Simulation summary

## ZrRuNiSi2 [I-4m2, No. 119]
PET-OMAD-S (machine-learned potential) results
bulk modulus B0: 181 GPa

## Pt2Ga3 [P-3m1, No. 164]
PBEsol results
bulk modulus B0: 153 GPa

## RuAgRh2 [P3m1]
r2SCAN results
bulk modulus B0: 218 GPa

## MnBe5P4 [I-4]
r2SCAN+rVV10 results
bulk modulus B0: 86 GPa

## zircon-type holmium chromate
PBE results
bulk modulus B0: 130 GPa

## anti-CdI2-type tantalum hemicarbide, at a pressure of 9 GPa
PET-OMAD-S (machine-learned potential) results
bulk modulus B0: 274 GPa

## HfNbC2 [P4/mmm], 1 + 1 superlattice
PBEsol results
bulk modulus B0: 285 GPa

## EuMo2Al4 [I4/mmm]
r2SCAN results
bulk modulus B0: 125 GPa

## NaLi2Co3O6 [C2/m]
PET-OMAD-S (machine-learned potential) results
bulk modulus B0: 154 GPa

## hcp Cd [P63/mmc]
PBEsol results
bulk modulus B0: 61 GPa
experiment: bulk modulus 46.7 GPa (300 K)

## rock-salt MgS [Fm-3m]
PBE results
bulk modulus B0: 74 GPa
experiment: bulk modulus 78.9 GPa (powder, high-pressure equation of state)

## zinc-blende gallium(III) arsenide, -4.5% (001) biaxial strain
PBEsol results
bulk modulus B0: 87 GPa
experiment: unstrained GaAs (zincblende, F-43m): bulk modulus 75.3 GPa

## TaTiAl6 [Cmmm, No. 65]
PET-OMAD-S (machine-learned potential) results
bulk modulus B0: 113 GPa

## HoHg2 [P6/mmm, No. 191]
PBE results
bulk modulus B0: 66 GPa

## RbSnS4 [P21/c]
r2SCAN+rVV10 results
bulk modulus B0: 22 GPa

## chalcopyrite copper gallium selenide
PBEsol results
bulk modulus B0: 71 GPa
experiment: bulk modulus 71 GPa (chalcopyrite)

## BaNd2CuO5 [P4/mbm]
r2SCAN results
bulk modulus B0: 134 GPa

## CuAl3 [I4/mmm, No. 139]
PET-OMAD-S (machine-learned potential) results
bulk modulus B0: 89 GPa

## K2Li2TeS [Imma, No. 74]
PET-OMAD-S (machine-learned potential) results
bulk modulus B0: 21 GPa

## Cu2AlGaSe4 [I-4, No. 82]
PBEsol results
bulk modulus B0: 72 GPa

## Lu2ZrS4 [P2/m]
r2SCAN results
bulk modulus B0: 83 GPa

## Ba2ZrB4O10 [C2, No. 5]
r2SCAN results
bulk modulus B0: 158 GPa

## LaZn [Pm-3m, No. 221]
PBEsol results
bulk modulus B0: 53 GPa

## C15 SrPd2
PET-OMAD-S (machine-learned potential) results
bulk modulus B0: 90 GPa